## calcium oxide, -0.8% uniaxial strain along [110]
LDA results
volume: 13.0 Å³ per atom
measured: unstrained CaO (Fm-3m): volume 13.92 Å³/atom (300 K, diffraction)

## ordered GeS₀.₂Se₀.₆Te₀.₂ (space group R3m, rhombohedral)
r²SCAN results
volume: 24.0 Å³ per atom

## NaSrInF₆ (space group P312, trigonal), at 5 GPa
LDA results
volume: 13.9 Å³ per atom

## Pt₃In₀.₅Zn₀.₅ (space group Pm-3m, cubic), configurationally random alloy
r²SCAN results
volume: 15.5 Å³ per atom

## RbMnBr3 (space group P63/mmc)
HSE06 results
remark: not the ground state
volume: 32.9 Å³ per atom
measured: volume 31.55 Å³/atom (diffraction)

## Ag₆Zn₆Sn (space group Immm, orthorhombic)
r²SCAN results
volume: 16.6 Å³ per atom

## rutile niobium dioxide (space group P4₂/mnm, tetragonal)
r²SCAN results
volume: 11.8 Å³ per atom
measured: NbO2 (I41/a): volume 11.68 Å³/atom (diffraction)

## BaLuAgSe₃ (space group Cmcm, orthorhombic)
r2SCAN+D3(BJ) results
volume: 26.0 Å³ per atom

## LaTl2 (space group P63/mmc)
PBEsol results
volume: 28.5 Å³ per atom

## MoRu (space group Pmma, orthorhombic)
N12 results
volume: 14.4 Å³ per atom

## Ni₂AuIn₂ (space group P3m1, trigonal), at 8 GPa
r²SCAN results
volume: 15.9 Å³ per atom

## Cu₅Ge (space group C2/m, monoclinic), -1.2% biaxial strain in the (100) plane
r²SCAN results
volume: 11.9 Å³ per atom

## HfVO₄ (space group P2/c, monoclinic)
r2SCAN+U results
volume: 10.3 Å³ per atom

## barium zinc fluoride (space group Cmcm, orthorhombic)
r²SCAN results
volume: 14.5 Å³ per atom
measured: BaZnF4 (Cmc21): volume 14.72 Å³/atom (113 K, diffraction)

## ordered Hg₀.₂Mg₀.₈S₀.₂Se₀.₈ (space group R3m, rhombohedral)
r2SCAN+rVV10 results
volume: 25.9 Å³ per atom

## scheelite-type calcium molybdate (space group I4₁/a, tetragonal), +0.8% biaxial strain in the (100) plane
SevenNet-0 (machine-learned potential) results
volume: 13.7 Å³ per atom
measured: unstrained CaMoO4 (I41/a): volume 12.99 Å³/atom (298 K, diffraction)